First ionisation energy
- Ti: 6.83 eV
- Sn: 7.34 eV
- Ru: 7.36 eV
- Xe: 12.13 eV
- Be: 9.32 eV
- H: 13.60 eV